SevenNet-0 (machine-learned potential) run on dysprosium iridium silicide (DyIrSi3) (space group I4mm, tetragonal) finished: lowest optical phonon at the zone centre (negative if imaginary) = 69.17 cm⁻¹
HSE06 hybrid DFT run on NbW intermetallic (space group P4/nmm, tetragonal), (001)-oriented surface, slab thickness = 12.9 Å finished: work function = 3.94 eV
r2SCAN meta-GGA run on Ti3AuAl2 intermetallic (space group P4/mmm, tetragonal) finished: volume = 16.2 Å³ per atom
r2SCAN meta-GGA run on LiSrC3O3N3 (space group C2/c) finished: elastic constant (C11) = 150 GPa, elastic constant (C12) = 57.2 GPa, elastic constant (C13) = 36.6 GPa, elastic constant (C22) = 179 GPa, elastic constant (C23) = 25.4 GPa, elastic constant (C33) = 74.3 GPa
DFT (PBEsol) run on InAl4GaN6 (space group Cm) finished: hole mass (harmonic mean over directions) = 0.645 m_e, shear modulus (Hill average) = 103.7 GPa, Young's modulus (Hill average) = 262.5 GPa, highest zone-centre vibration of the computed cell = 746.0 cm⁻¹, energy of mixing from InGa5N6 and InAl5N6 in the P31m structure = -3.350 meV/atom, Poisson's ratio (Hill average) = 0.266
r2SCAN meta-GGA run on Lu6PtBi2 intermetallic (space group P-62m, hexagonal) finished: bulk modulus = 70 GPa
r2SCAN meta-GGA run on NaZn2GaS4 (space group I-42m) finished: formation energy = -1.01 eV per atom
r2SCAN meta-GGA run on calcium magnesium rhodium antimonide (Ca2MgRh4Sb3) (space group P-4m2, tetragonal) finished: quadrupole coupling size (Mg) = 1.20 MHz, highest NQR line (Mg) = 0.360 MHz
r²SCAN+rVV10 run on HgZn3Se4 (space group Pmn21), (010) surface finished: surface energy = 0.41 J/m²
r2SCAN meta-GGA run on corundum alumina, Ag hopping between interstitial positions, 2+ charge state, unpaired electrons: 1 finished: migration barrier (in all three dimensions) = 2.06 eV
r2SCAN meta-GGA run on Au2ZnAl2 intermetallic (space group Pmmn, orthorhombic) finished: field gradient Vzz (Zn) = 2.53 ×10²¹ V/m², field gradient's asymmetry (Zn) = 0.80, quadrupole coupling size (Zn) = 7.48 MHz, highest NQR line (Zn) = 2.04 MHz
r2SCAN meta-GGA run on Ti3Nb2Mn5 intermetallic (space group C2/m, monoclinic) (remark: the magnetic order is undecided) finished: net magnetic moment = 0.37 μB per atom
r²SCAN+rVV10 run on Te60Ge32Se8 glass (remark: a learned potential made the glass) finished: harmonic heat capacity (100 K) = 0.183 J/(g K), harmonic heat capacity (150 K) = 0.208 J/(g K), harmonic heat capacity (200 K) = 0.219 J/(g K), harmonic heat capacity (250 K) = 0.224 J/(g K), harmonic heat capacity (300 K) = 0.227 J/(g K), harmonic heat capacity (400 K) = 0.231 J/(g K)
r²SCAN+DMFT at 600 K run on scandium titanium nitride (Sc4TiN5) (space group C2/m, monoclinic), double counting: following, bands: r2scan, kelvin: 600 finished: magnetic ions' share of the states at the poorer edge of the gap by DMFT, taken as 0 if there is no gap or a wide band sets it = 0.00 %
r2SCAN meta-GGA run on SrCa2Ni9 intermetallic (space group R-3m, rhombohedral) finished: mean Bader charge (Sr) = 1.27 e, mean Bader charge (Ca) = 1.27 e, mean Bader charge (Ni) = -0.42 e
r²SCAN+rVV10 run on C15H16N2O2 (space group P21, monoclinic) finished: energy above hull = 203 meV/atom, cohesive energy = 4.93 eV/atom, density = 1.40 g/cm³
r2SCAN meta-GGA run on hexagonal Mn3Ge (space group P63/mmc), dilute Mo solute (remark: it replaces Mn; with a chemical potential of -0.05 eV for the replaced atom) finished: heat of solution from its element = 0.11 eV
r2SCAN meta-GGA run on Mg8Ag6Al intermetallic (space group R-3, rhombohedral) finished: unscreened plasma energy of free electrons = 5.38 eV, least unscreened plasma energy over polarisations = 5.03 eV, lowest plasmon = 8.86 eV, plasmonic quality −ε1/ε2 at 633 nm = 0.99, sunlight absorbed by an opaque piece = 26 %, daylight through a 10 nm film = 32 %
r²SCAN+U shifted to the HSE06 gap run on CoCr2Ti3P6O24 (space group P1, triclinic) finished: computed onset above band gap = 0.03 eV, onset of direct absorption at 10 per μm = 4.65 eV, direct absorption at 589 nm = 3.3 per μm, efficiency of an ideal solar cell 0.5 μm thick by direct absorption = 19.9 %
r2SCAN meta-GGA run on SrGa2Ge (space group Pnma) finished: formation energy = -0.43 eV per atom
r2SCAN meta-GGA run on ordered Sc3Ga0.5Al0.5 (space group P4/mmm, tetragonal) finished: colour CIELAB (L*) = 79, colour CIELAB (a*) = 0.00, colour CIELAB (b*) = 15, colour CIELAB (C*) = 15
r2SCAN meta-GGA run on TaFe3 intermetallic (space group Fm-3m, cubic) finished: magnetisation = 1.30 T, spin polarisation at Fermi level = 28 %
r2SCAN meta-GGA run on lanthanum actinium protactinium oxide (LaAcPa2O8) (space group I-4m2, tetragonal) finished: field gradient Vzz (O) = 1.89 ×10²¹ V/m², field gradient's asymmetry (O) = 0.55, quadrupole coupling size (O) = 1.17 MHz, highest NQR line (O) = 0.333 MHz
r2SCAN meta-GGA run on strontium calcium bismuth nitride (SrCa2BiN3) (space group C2/m, monoclinic) finished: net magnetic moment = 0.01 μB per atom
r2SCAN meta-GGA run on silica (SiO2) (space group Cmce, orthorhombic) finished: energy above hull = 20 meV/atom, cohesive energy = 6.45 eV/atom, density = 1.94 g/cm³ [measured: SiO2 (phase not stated): cohesive energy 433 kcal/mol; SiO2 (tridymite, orthorhombic): density 2.27 g/cm³]
r²SCAN+rVV10 run on FrSeO2Cl (space group P21/m, monoclinic) finished: formation energy = -1.34 eV per atom
r2SCAN meta-GGA run on MgPb2SSe2 (space group Imm2, orthorhombic), keeping the Pb2CdSSe2 lattice finished: computed band gap = 1.00 eV
HSE06+D3 run on rock-salt EuSe (space group Fm-3m) finished: lattice constant a = 6.088 Å [measured: a = 6.191 Å]
r²SCAN+rVV10 run on TiCuBi (space group Pmma) finished: plasma frequency = 3.79 eV, rms Fermi velocity = 4.67 ×10⁵ m/s, resistivity times mean free path = 18.9 ×10⁻¹⁶ Ω m², lowest plasma frequency = 1.05 eV, highest plasma frequency = 5.91 eV, resistivity times mean free path along best axis = 8.90 ×10⁻¹⁶ Ω m²
HSE06 hybrid DFT run on titanyl sulfate (TiO(SO4)) (space group Pnma, orthorhombic), (101)-oriented surface, O-terminated, with 2 O and S beneath, from the bulk band edges finished: surface electron affinity = 6.16 eV
r²SCAN+U+rVV10 run on rubidium tungsten chloride (Rb3W2Cl9) (space group P63/mmc, hexagonal), at a temperature of 300 K finished: lattice thermal conductivity = 0.42 W/(m K), isotopically pure lattice thermal conductivity = 0.43 W/(m K), lattice thermal conductivity in 100 nm grains = 0.39 W/(m K), lattice thermal diffusivity = 0.29 mm²/s, isochoric heat capacity = 1.45 MJ/(m³ K), heat capacity weighted anharmonic linewidth percent of frequency = 7.7
r2SCAN meta-GGA run on AgGaSn intermetallic (space group Cm, monoclinic) finished: plasma frequency = 7.20 eV, rms Fermi velocity = 11.2 ×10⁵ m/s, resistivity times mean free path = 11.3 ×10⁻¹⁶ Ω m², lowest plasma frequency = 6.24 eV, highest plasma frequency = 7.93 eV, resistivity times mean free path along best axis = 9.98 ×10⁻¹⁶ Ω m²